Simulation summary

Compound, Space group, Case, Functional, Remark, Result, expt.
NiNd₂O₄, Cmce, -, r²SCAN+U, -, shear modulus 74.5 GPa; E 193 GPa, -
CaRbSbCl₆, P312, -, DFT (PBEsol), -, lowest q = 0 optical phonon frequency ν_opt (minus sign if imaginary) 31.03 cm⁻¹, -
distorted inverse spinel VCuLiO₄, -, -, r2SCAN meta-GGA, -, average Li vibrational frequency ω_av 315 cm⁻¹; average Cu vibrational frequency ω_av 203 cm⁻¹; average V vibrational frequency ω_av 399 cm⁻¹; average O vibrational frequency ω_av 437 cm⁻¹, -
(0 0 1) SnRhCrO₆ surface, P4₂nm, "outermost layer half a layer of CrO₂, subsurface SnO₂", r2SCAN meta-GGA, -, WF 5.60 eV, -
rhombohedral Al₄C₃, -, "Cl substitutional on C (Cl(C)) (6-fold site), 1 in every 21 substituted", r²SCAN+D3(BJ)-ATM, -, calculated max. energy gap near E_F 1.026 eV; calculated energy gap between occupied and unoccupied states 0.000 eV, "undoped Al4C3 (R-3m): band gap 2.3 eV (single crystal, optical absorption)"
Ba3ZnTa2O9, P-3m1, at 300 K, r2SCAN meta-GGA, -, lattice thermal conductivity κ_L 4.7 W/(m K); lattice thermal conductivity κ_pure of isotopically pure material 4.8 W/(m K); lattice thermal conductivity κ_L for 100 nm grains 3.8 W/(m K); phonon thermal diffusivity D_ph 1.9 mm²/s; volumetric specific heat at constant volume 2.47 MJ/(m³ K); anharmonic phonon line width in % of frequency (heat-capacity-weighted average) 1.9, "thermal conductivity 3.9 W/(m K) (complex perovskite, ceramic)"
beta-B2O3, Cmc21, "(010) surface, 9.2 Å film", DFT-LDA, doubtful: it includes the strain energy of another functional's geometry, E_surf 0.91 J/m2, B2O3 (phase not stated): mean surface energy 0.096 J/m² (solid)
MgBa₃O₄, Cmmm, -, r2SCAN meta-GGA, doubtful, harmonic mean of the directional hole effective masses 0.857 m₀, -
Mo3TiV2C6, P3m1, -, PET-OMAD-S (machine-learned potential), -, lowest q = 0 optical phonon frequency ν_opt (minus sign if imaginary) 49.06 cm⁻¹, -
IrTa, Pnma, -, rSCAN, doubtful: it relaxed to a cell whose proportions differ from the given one's by over 8%, E_f -0.65 eV/atom, -
cubic PbCsBr₃, -, uniaxial [110] strain of +1%, SCAN, -, calculated E_g^dir 1.875 eV, -
AlPoCl, Pnnm, -, r²SCAN+rVV10, -, V_zz(Cl) 11.9 ×10²¹ V/m²; Cl-site field-gradient asymmetry parameter 0.04; unsigned quadrupole coupling constant (QCC) of Cl 23.5 MHz; highest Cl NQR frequency 11.8 MHz, -
Cd₄S₂SeTe, Cm, -, DFT (PBEsol), -, cell volume per atom 27.7 Å³ per atom, -
MoUC₂, Pnma, -, r2SCAN meta-GGA, -, ε_2^inter(0.5 eV) 59; ε_2^inter(0.75 eV) 46; ε_2^inter(1 eV) 37; ε_2^inter(1.25 eV) 29; ε_2^inter(1.5 eV) 25; ε_2^inter(2 eV) 19, -
In₀.₈₄Sn₀.₁₆O₁.₅₈ glass, -, -, r²SCAN+rVV10, a learned potential made the glass, density 6.87 g/cc, -
Sn₄Zr₂HfSb₂, C2, -, r2SCAN meta-GGA, -, Fermi-level DOS including spin-orbit effects 0.33 per eV per atom, -
CeCsGeTe₃, Cmcm, -, r²SCAN+rVV10, -, magnetic moment 0.00 μ_B/atom, -
Cu₂AgSiF₈, P-1, -, r²SCAN+U, -, occupation n_2p per F atom 5.7; occupied F 2p band center relative to the valence band maximum -6.04 eV, -
YPrTl₂Se₄, P2/m, -, r²SCAN+rVV10 shifted to the HSE06 gap, 4f levels left out, calculated blueshift of the absorption onset from the bandgap 1.08 eV; direct absorption edge (α = 10 μm⁻¹) 3.45 eV; direct absorption coefficient at 589 nm 0.048 per μm; ideal PCE at 0.5 μm absorber thickness (direct transitions only) 6.2 %, -
molybdenite (MoS₂), P6₃/mmc, Br substitutional on S (Br(S)), DD-RSH-CAM, -, emission linewidth at 300 K for hole capture by the 0 charge state 0.25 eV, -
Mn13Pd7Si, Imm2, -, r2SCAN meta-GGA, -, cell volume per atom 14.6 Å³ per atom, -
Sr2YbMoO6, P21/c, -, r²SCAN+U, -, E_f -3.00 eV/atom, -
Ni₃Mo₄, P6/mmm, -, EAM (force field), -, lowest q = 0 optical phonon frequency ν_opt (minus sign if imaginary) 106.1 cm⁻¹, -
Zn₂AgNaF₆, C2/c, -, r2SCAN meta-GGA, -, energy above the convex hull 61 meV per atom; crystal binding energy relative to isolated atoms 3.55 eV/atom; density 4.74 g/cc, -